First-principles data

Within r2SCAN meta-GGA, Na2VO2(BO3) in Pm is found to have a density of 3.08 g/cm^3 and a cohesive energy E_c of 5.43 eV/atom.
Within r2SCAN meta-GGA, tetragonal K₂NaPrAs₂ in P-4m2, tetragonal is found to have a density of 3.35 g/cm^3 and an energy relative to competing phases of 33 meV per atom.
Within r2SCAN+U, MnReO4 in P-1 is found to have a largest site-resolved magnetic moment of 4.09 Bohr magnetons, a μ_0M of 0.00 T and an energy gain of the FM state over the most stable alternative spin configuration of -3.4 meV per magnetic atom.
Within r2SCAN+rVV10, CsCaBi in P4/nmm is found to have a density of 4.76 g/cm^3, an energy relative to competing phases of -99 meV per atom and a cohesive energy E_c of 2.77 eV/atom.
2H-aluminum nitride was studied in LDA (VWN), where its computed E_g equals 4.19 eV. As measured, AlN (P63mc) has a band gap of 6.2 eV (wurtzite, 300 K, direct).
rhombohedral SrHgO₂ in R-3m, rhombohedral (-0.75% equibiaxial strain in (0001)) was studied in MACE-MPA-0 (machine-learned potential), where its volume equals 21.0 Å^3/atom. Measurements on unstrained SrHgO2 (P3221) find a volume of 20.14 Å³/atom (diffraction).
Within r2SCAN+rVV10, hexagonal CaU₃Sb₂Te₃ in P6₃/mcm, hexagonal is found to have a ΔE_f of -0.96 eV/atom.
Within DFT (PBE), rhombohedral RhPt₃Al₃Ge in R3, rhombohedral is found to have a volume of 14.8 Å^3/atom.